{"formula": "ZnO (zinc oxide)", "case": "+3.6% equibiaxial strain in (0001)", "xc": "DFT-PBE", "hole mass (harmonic mean over directions) [m_e]": 0.417, "measured": "unstrained ZnO (wurtzite, P63mc): hole mass = 0.59 m_e (single value)"}
{"formula": "AlN2Ti", "sg": "P4/nmm", "xc": "DFT-PBEsol", "density of states within about 0.2 eV of the Fermi level [states/eV per atom]": 0.193}
{"formula": "Ga2GeTi6", "sg": "P-62m", "xc": "DFT-r2SCAN", "net magnetic moment [μB per atom]": 0.0}
{"formula": "NiP", "sg": "Pbca", "xc": "DFT-PBE", "volume [Å³ per atom]": 13, "measured": "volume = 12.72 Å³/atom (diffraction)"}
{"formula": "Cl2NbS2", "sg": "C2/m", "xc": "r2SCAN+rVV10", "volume [Å³ per atom]": 22, "measured": "volume = 21.75 Å³/atom (diffraction)"}
{"formula": "As2BeSi2", "sg": "I41/amd", "xc": "DFT-r2SCAN", "volume [Å³ per atom]": 19}
{"formula": "Ba2Ni3Sb4", "sg": "Ibam", "xc": "r2SCAN+rVV10", "net magnetic moment [μB per atom]": 0.0}
{"formula": "AlN (aluminum nitride)", "case": "+2% equibiaxial strain in (0001)", "xc": "PBEsol+D3", "hole mass (harmonic mean over directions) [m_e]": 0.623}
{"formula": "Nb2Ru", "sg": "I4/mmm", "xc": "DFT-r2SCAN", "density [g/cm³]": 9.60, "cohesive energy [eV/atom]": 6.61, "states at Fermi level [per eV per atom]": 0.80}
{"formula": "Cd2SeTe2Zn", "sg": "I-4m2", "xc": "PET-OMat-S (machine-learned potential)", "bulk modulus [GPa]": 39}
{"formula": "SnO2", "sg": "Pnma", "xc": "r2SCAN+rVV10", "calculated band gap [eV]": 2.2, "measured": "SnO2 (rutile, P42/mnm): band gap = 3.7 eV"}
{"formula": "Al2BP3", "sg": "I-4m2", "xc": "DFT-PBEsol", "calculated smallest direct gap [eV]": 0.891}
{"formula": "Na2SO4 (sodium sulfate)", "sg": "P-3m1", "xc": "r2SCAN+rVV10", "volume [Å³ per atom]": 12, "measured": "Na2SO4 (Cmcm): volume = 12.57 Å³/atom (diffraction)"}
{"formula": "ordered K0.5Li0.5LuTe2", "sg": "R-3m", "xc": "r2SCAN+rVV10", "density [g/cm³]": 6.17, "cohesive energy [eV/atom]": 4.23}
{"formula": "VSbO4 (vanadium antimonate)", "sg": "I41md", "xc": "DFT-r2SCAN", "largest atomic moment [μB]": 1.51, "magnetisation [T]": 0.35, "lead of parallel spins over the best other order [meV per magnetic atom]": 2}
{"formula": "HRh6Ti2", "sg": "Fm-3m", "xc": "DFT-r2SCAN", "density [g/cm³]": 10.43, "cohesive energy [eV/atom]": 5.55, "states at Fermi level [per eV per atom]": 0.50}